Simulation summary

formula, space group, functional, result, observed
Cs4 P2 Pd1 S8, P-1, r²SCAN+rVV10, shear modulus 8.6 GPa; Young's modulus 21.9 GPa; Poisson ratio 0.27; density 3.54 g/cm³; hydrostatic bulk modulus 15.0 GPa; universal anisotropy index 1.2, -
nickelous sulfate, Cmcm, r²SCAN+U, shear modulus 59 GPa; Young's modulus 146 GPa, -
SrRh₂O₆ (strontium rhodium oxide), P-31m, r2SCAN, shear modulus 40.6 GPa; Young's modulus 108 GPa; Poisson ratio 0.32; density 5.21 g/cm³; hydrostatic bulk modulus 94.1 GPa; universal anisotropy index 0.85, -
Y₃Rh₂Ag intermetallic, P4/mmm, r2SCAN, shear modulus 31.5 GPa; Young's modulus 85.1 GPa; Poisson ratio 0.35; density 7.56 g/cm³; hydrostatic bulk modulus 95.0 GPa; universal anisotropy index 0.07, -
silver indium pyrophosphate, P2₁/c, r2SCAN, shear modulus 34.0 GPa; Young's modulus 89.2 GPa; Poisson ratio 0.31; density 4.62 g/cm³; hydrostatic bulk modulus 74.3 GPa; universal anisotropy index 1.1, "density = 4.67 g/cm³ (monoclinic, single crystal, calculated from X-ray cell)"
CmTiO3, Pnma, r2SCAN, shear modulus 74 GPa; Young's modulus 197 GPa, -
Ce₆Mg₂₃P (cerium magnesium phosphide), Fm-3m, r2SCAN, shear modulus 25.4 GPa; Young's modulus 62.9 GPa; Poisson ratio 0.24; density 3.09 g/cm³; hydrostatic bulk modulus 40.0 GPa; universal anisotropy index 0.37, -
SrGd2O4, Pnma, r2SCAN, shear modulus 60.6 GPa; Young's modulus 153 GPa; Poisson ratio 0.26; density 7.31 g/cm³; hydrostatic bulk modulus 101 GPa; universal anisotropy index 0.31, -
Pt₅In intermetallic, Cmmm, r2SCAN, shear modulus 59.4 GPa; Young's modulus 164 GPa; Poisson ratio 0.38; density 19 g/cm³; hydrostatic bulk modulus 234 GPa; universal anisotropy index 0.56, -
SrMg₂Cu₂Sn₂ intermetallic, R-3m, r2SCAN, shear modulus 36.3 GPa; Young's modulus 85.4 GPa; Poisson ratio 0.18; density 5.29 g/cm³; hydrostatic bulk modulus 43.2 GPa; universal anisotropy index 1.0, -
Al3 B4 In1 O12, R32, r2SCAN, shear modulus 110 GPa; Young's modulus 281 GPa; Poisson ratio 0.28; density 4.07 g/cm³; hydrostatic bulk modulus 200 GPa; universal anisotropy index 0.81, -
rhombohedral Sb2Te3, R-3m, r²SCAN+D4, shear modulus 19 GPa; Young's modulus 46 GPa, "shear modulus = 18 GPa (polycrystal, 300 K, resonant ultrasound), Young's modulus = 45 GPa (polycrystal, 300 K, resonant ultrasound)"
K3Ca(BO3)2, C2/m, r2SCAN, shear modulus 22 GPa; Young's modulus 55 GPa, -
LaTaGe₃ (lanthanum tantalum germanide), P6₃/mmc, r2SCAN, shear modulus 68.8 GPa; Young's modulus 171 GPa; Poisson ratio 0.24; density 8.64 g/cm³; hydrostatic bulk modulus 112 GPa; universal anisotropy index 0.01, -
C₃H₁₀CuO₈, P-1, r²SCAN+rVV10, shear modulus 12.4 GPa; Young's modulus 32.6 GPa; Poisson ratio 0.31; density 2.18 g/cm³; hydrostatic bulk modulus 26.0 GPa; universal anisotropy index 2.0, -
YSc₂Te₄ (yttrium scandium telluride), C2/m, r²SCAN+rVV10, shear modulus 26.3 GPa; Young's modulus 66.8 GPa; Poisson ratio 0.27; density 5.38 g/cm³; hydrostatic bulk modulus 47.8 GPa; universal anisotropy index 0.16, -
Zr₃Fe₈In intermetallic, R3m, r2SCAN, shear modulus 76.4 GPa; Young's modulus 192 GPa; Poisson ratio 0.26; density 7.82 g/cm³; hydrostatic bulk modulus 132 GPa; universal anisotropy index 0.21, -
Ag3GeTe4, I-42m, r²SCAN+rVV10, shear modulus 10 GPa; Young's modulus 27 GPa, -
ScAl₂Ge₂ (scandium aluminum germanide), P-3m1, r2SCAN, shear modulus 39 GPa; Young's modulus 100 GPa, -
CaMoO3(SeO3), P-1, r2SCAN, shear modulus 39.5 GPa; Young's modulus 100 GPa; Poisson ratio 0.27; density 4.33 g/cm³; hydrostatic bulk modulus 65.7 GPa; universal anisotropy index 1.2, -
FeVF₆ (iron vanadium fluoride), R-3, r²SCAN+U, shear modulus 38.2 GPa; Young's modulus 80.5 GPa; Poisson ratio 0.05; density 3.66 g/cm³; hydrostatic bulk modulus 24.2 GPa; universal anisotropy index 3.6, -
MgSnF6, P312, r2SCAN, shear modulus 36.6 GPa; Young's modulus 89.3 GPa; Poisson ratio 0.22; density 4.29 g/cm³; hydrostatic bulk modulus 51.9 GPa; universal anisotropy index 0.69, -
Ti5Al2Sn, I4/mmm, r2SCAN, shear modulus 70 GPa; Young's modulus 175 GPa, -
strontium metavanadate, P-31m, r2SCAN, shear modulus 32.4 GPa; Young's modulus 88.6 GPa; Poisson ratio 0.37; density 4.15 g/cm³; hydrostatic bulk modulus 98.9 GPa; universal anisotropy index 6.0, -